First-principles data

AuMgSrSiGe (No. 20) was studied in BLYP (remark: doubtful: it includes the strain energy of another functional's geometry), where its energy of formation equals -0.48 eV/atom.

the scandium indium sulfide Sc₈InS₄ (No. 87) was studied in r²SCAN, where its shear modulus equals 42.5 GPa, its Young's modulus equals 109 GPa, its Poisson ratio equals 0.28, its density equals 3.72 g/cm³, its hydrostatic bulk modulus equals 80.8 GPa and its universal anisotropy index equals 0.88.

Within r²SCAN, Ba2Cu2ZrS5 (C2/m) is found to have a shear modulus of 34.1 GPa, a Young's modulus of 86.0 GPa, a Poisson ratio of 0.26, a density of 4.86 g/cm³, a hydrostatic bulk modulus of 59.5 GPa and a universal anisotropy index of 0.42.

Within r²SCAN, UTcC2 (Pnma) is found to have a volume of 12.3 Å³/atom.

Tin-119 Mössbauer spectra of lead tin telluride PbSnTe₂ (No. 123) was studied in r2SCAN+rVV10, where its isomer shift against CaSnO3 or SnO2 (Sn) equals 3.55 mm/s, its quadrupole splitting (Sn) equals -0.01 mm/s, its field gradient Vzz (Sn) equals 0.146 ×10²¹ V/m² and its field gradient's asymmetry (Sn) equals 0.00.

Positive charge carriers (holes) in trirutile Al₂TeO₆ was studied in HSE06+SOC, where its Seebeck coefficient at 600 K (doping 1e+18 per cm³) equals 622 μV/K, its Seebeck coefficient at 600 K (doping 1e+19 per cm³) equals 424 μV/K, its Seebeck coefficient at 600 K (doping 1e+20 per cm³) equals 232 μV/K and its Seebeck coefficient at 600 K (doping 1e+21 per cm³) equals 79 μV/K.

C4H6N2O7SSr (P-1) was studied in r2SCAN+rVV10 shifted to the HSE06 gap, where its onset of direct absorption at 1 per μm equals 4.49 eV, its calculated onset above band gap equals 0.07 eV, its onset of direct absorption at 10 per μm equals 4.57 eV, its direct absorption at 589 nm equals 0.00 per μm and its efficiency of an ideal solar cell 0.5 μm thick by direct absorption equals 0.0 %.

Within r2SCAN with HSE06 band edges, a magnesium-on-bismuth antisite (Mg_{Bi}) in bismuth magnesium vanadium oxide BiMgVO₅ (No. 14) (in the growth that favours it most) is found to have a formation energy with Fermi level at valence band top (charge +1) of 2.02 eV, a formation energy with Fermi level at valence band top (charge 0) of 2.24 eV and a formation energy with Fermi level at valence band top (charge -1) of 3.38 eV.

Within r2SCAN+rVV10, CdSnP₂(110) (I4̄2d) grown on Ag₂SeO₄(011) (Fddd) is found to have a work of separation of 1.09 J/m², a shortest distance across of 2.13 Å and an interface dipole of -0.129 eV.

Within r²SCAN, the Ba-Sr-Zn compound BaSr₄Zn₂ (No. 65) is found to have a nearest neighbours (Zn–Zn) of 2.39 Å, a nearest neighbours (Sr–Zn) of 3.34 Å and a nearest neighbours (Ba–Sr) of 4.11 Å.

Fe2AlB2 (Cmmm) was studied in TM, where its net moment equals 0.53 μB/atom. As measured, it has a net moment of 0.48 μB/atom (at 2 K, by magnetometry, on a single crystal).

Within EAM (force field), the Zr-Mo compound Zr₆Mo (No. 148) (remark: without LO-TO splitting) is found to have a top optical phonon of 202 cm-1.

A cadmium-on-antimony antisite (Cd_{Sb}) in chalcopyrite CdSiSb₂ was studied in r2SCAN+rVV10 with HSE06 band edges, where its zero phonon line (electron capture at charge 0) equals 0.53 eV, its relaxation energy (electron capture at charge 0) equals 0.30 eV, its mean phonon energy (electron capture at charge 0) equals 13 meV, its lower bound on the Huang Rhys factor (electron capture at charge 0) equals 23.2 and its classical barrier to nonradiative capture (electron capture at charge 0) equals 0.04 eV.

Within r2SCAN with HSE06 band edges, Te vacancy in Cu2ZnSiTe2S2 (C2) is found to have a zero phonon line (electron capture at charge +2) of 1.23 eV, a relaxation energy (electron capture at charge +2) of 0.25 eV, a mean phonon energy (electron capture at charge +2) of 28 meV, a lower bound on the Huang Rhys factor (electron capture at charge +2) of 9.0, a classical barrier to nonradiative capture (electron capture at charge +2) of 0.97 eV and an emission peak if radiative (electron capture at charge +2) of 0.98 eV.

gallium(III) sulfide (No. 44) (at 600 K) was studied in r²SCAN, where its median speed (heat carriers along the best direction) equals 2.2 km/s and its median lifetime (heat carriers along the best direction) equals 9.3 ps.

rubidium pentafluoroaluminate (No. 123) was studied in r²SCAN, where its electron density of states mass equals 0.64 m_e, its effective density of conduction states at 300 K equals 1.3e+19 per cm³, its distance to the next conduction band equals 2.59 eV, its hole mass equals 26 m_e, its hole density of states mass equals 21 m_e and its effective density of valence states at 300 K equals 2.4e+21 per cm³.